Calculated properties

[r2SCAN + spin-orbit coupling] CuC₂NH₂Br (space group P1̄, no. 2) (remark: The undoped crystal's own electrons and holes change the coefficient by 10 μV/K or more up to 10¹⁹ per cm³ at 900 K, and the second set's often at heavier doping and lower temperature too. Those values hang on the gap, and on giving electrons and holes the same relaxation time. r2SCAN usually makes a gap too narrow. HSE06 gives these bands a gap of 2.04 eV): S (undoped, 600 K) = -108 μV K⁻¹, S (undoped, 900 K) = -85 μV K⁻¹
[HSE06] Ga₂Cu₂Ge (space group P3̄m1, no. 164): lowest optical phonon frequency at Γ (imaginary shown as negative) = 58.15 1/cm
[r2SCAN+rVV10] Os₂BaO₈ (space group C2/m, no. 12): b-axis hole mass m_h,b = 2.9 m_e, effective mass of holes at 21° to the ab-plane normal = 25 m_e
[r2SCAN] AmGa₄La₃O₁₂ (space group Pm, no. 6): effective valence band density of states (300 K) = 8.4e+20 cm⁻³, energy separation to the next valence band of the same spin = 0.03 eV, energy distance to the opposite-spin VBM = 1.67 eV
[r2SCAN+rVV10 with dielectric-dependent hybrid r2SCAN band edges] I-42d CdGeAs2(100) on F-43m CdS(100), fit 2 (remark: not checked against measurements): valence band offset E_v(CdGeAs₂) − E_v(CdS) = 1.42 eV, conduction band offset E_c(CdGeAs₂) − E_c(CdS) = -0.73 eV
[r2SCAN+rVV10] C₁₄H₂₈Cu₂O₂₀ (010) surface (space group P1̄, no. 2), outermost layer HO (out of H₂O), subsurface H (out of H₂O) and H: m_loc of the uppermost Cu sites = 0.71 μB
[PBEsol] beta-Ga₂O₃ (space group C2/m, no. 12), biaxial ε_∥ = -1.5%, (010) plane (remark: without LO-TO splitting): highest optical phonon frequency at Γ = 758 1/cm [observed: unstrained Ga2O3 (beta (monoclinic), C2/m): highest zone-centre phonon = 766.2 cm⁻¹ (single crystal, Raman spectroscopy)]
[r2SCAN+U] NpFr₂F₆ (space group P3̄m1, no. 164): opposite-spin valence band edge below the VBM = 2.65 eV, absolute difference between majority- and minority-spin CBM energies = 0.23 eV
[r2SCAN] ThK₄O₄ (space group C2/m, no. 12): modulus of elasticity in shear = 17 GPa, Young's modulus = 43 GPa
[rSCAN] Nb₂SrSe₆ (space group P3̄1m, no. 162): average volume per atom = 28 Å³ per atom
[r2SCAN+rVV10] La4SbS3 (space group Pmmm): zz component of the Sb electric-field-gradient tensor in its principal axis system = -2.26 ×10²¹ V/m², η_Q(Sb) = 0.08, magnitude of the Sb quadrupole coupling constant = 29.7 MHz, max. NQR freq. (Sb) = 8.89 MHz
[r2SCAN+rVV10 with HSE06 band edges] InSbS₃ (space group Pnma, no. 62), indium vacancy (V_{In}) (remark: further charges may be stable): ZPL position for electron capture by a center of charge +3 = 1.39 eV, mean phonon energy ħω for electron capture at q = +3 = 13 meV
[r2SCAN] MoLi₄O₅ (space group P1̄, no. 2), T = 300 K: κ_L,a = 3.0 W/mK, κ_ph ∥ b = 2.5 W/mK, lattice thermal conductivity κ_l in the c direction = 2.5 W/mK
[r2SCAN] Sn₆Mn₆Tb (space group P6/mmm, no. 191): Tb 5d partial density of states at the Fermi level per eV per Tb atom = 0.66, Mn 3d partial density of states at the Fermi level per eV per Mn atom = 0.77, Sn 5s partial density of states at the Fermi level per eV per Sn atom = 0.060, Sn 5p partial density of states at the Fermi level per eV per Sn atom = 0.29
[r2SCAN] In₅As₄Sb (space group R3m, no. 160), 0.5 GPa (remark: without LO-TO splitting): highest optical phonon frequency at Γ = 225 1/cm
[r2SCAN] Cu₂PtNi (space group C2/m, no. 12): elastic modulus c44 = 113 GPa, elastic modulus c55 = 66.8 GPa, elastic modulus c66 = 56.8 GPa, elastic modulus c15 = 15.2 GPa, elastic modulus c25 = 19.3 GPa, elastic modulus c35 = -50.3 GPa